DFT results

Ge1 S2 Se2 Si1 (C2) by r2SCAN meta-GGA -> softest optical mode frequency at q = 0 (negative if unstable) 65.15 cm-1, average linear thermal expansion coefficient at 300 K 10.62 ×10⁻⁶ K⁻¹, Grüneisen γ(300 K) 0.506, Cp at 300 K 132.42 J/(mol K), entropy at 298.15 K 181.86 J/(mol K)
Hf2 Rh1 Zr1 (P4/mmm) by r2SCAN meta-GGA -> softest optical mode frequency at q = 0 (negative if unstable) 77.98 cm-1, average linear thermal expansion coefficient at 300 K 10.37 ×10⁻⁶ K⁻¹, Grüneisen γ(300 K) 1.937, Cp at 300 K 101.36 J/(mol K), entropy at 298.15 K 166.08 J/(mol K)
Ti6PdPb (Pm-3) by r2SCAN meta-GGA -> softest optical mode frequency at q = 0 (negative if unstable) 107.8 cm-1, average linear thermal expansion coefficient at 300 K 10.20 ×10⁻⁶ K⁻¹, Grüneisen γ(300 K) 1.708, Cp at 300 K 195.04 J/(mol K), entropy at 298.15 K 255.68 J/(mol K)
S3 Sc2 (R3̄c) by DFT (PBEsol) -> softest optical mode frequency at q = 0 (negative if unstable) 105.5 cm-1, average linear thermal expansion coefficient at 300 K 7.288 ×10⁻⁶ K⁻¹, Grüneisen γ(300 K) 1.051, Cp at 300 K 113.55 J/(mol K), entropy at 298.15 K 135.85 J/(mol K); vs measured: S3 Sc2 (Fddd): standard entropy = 29.5 cal/(mol K) (298 K)
hcp Au (P63/mmc) by r2SCAN meta-GGA -> softest optical mode frequency at q = 0 (negative if unstable) 34.27 cm-1, average linear thermal expansion coefficient at 300 K 18.00 ×10⁻⁶ K⁻¹, Grüneisen γ(300 K) 3.523, Cp at 300 K 26.20 J/(mol K), entropy at 298.15 K 50.60 J/(mol K); vs measured: Au (Fm-3m): linear thermal expansion coefficient = 14.2 10⁻⁶/K (298 K, CRC Handbook value), standard entropy = 47.39 J/(mol K) (298 K); Au (fcc, Fm-3m): Grüneisen parameter = 3.03 (298 K, from expansion, compressibility and heat capacity), heat capacity = 25.5 J/(mol K) (293 K)
Nb1 Pd2 (Immm) by PET-OMAD-S (machine-learned potential) -> softest optical mode frequency at q = 0 (negative if unstable) 129.5 cm-1, average linear thermal expansion coefficient at 300 K 10.63 ×10⁻⁶ K⁻¹, Grüneisen γ(300 K) 2.490, Cp at 300 K 72.96 J/(mol K), entropy at 298.15 K 101.58 J/(mol K)
As2 In4 P1 Sb1 (I4̄) by PET-OMAD-S (machine-learned potential) -> softest optical mode frequency at q = 0 (negative if unstable) 49.16 cm-1, average linear thermal expansion coefficient at 300 K 3.141 ×10⁻⁶ K⁻¹, Grüneisen γ(300 K) 0.366, Cp at 300 K 189.36 J/(mol K), entropy at 298.15 K 310.72 J/(mol K)
Al2Ru (P4/mmm) by r2SCAN meta-GGA -> softest optical mode frequency at q = 0 (negative if unstable) 127.8 cm-1, average linear thermal expansion coefficient at 300 K 8.384 ×10⁻⁶ K⁻¹, Grüneisen γ(300 K) 1.671, Cp at 300 K 66.18 J/(mol K), entropy at 298.15 K 68.67 J/(mol K); vs measured: Al2Ru (orthorhombic TiSi2 type, Fddd): heat capacity = 62.01 J/(mol K) (ceramic, 300 K, laser flash)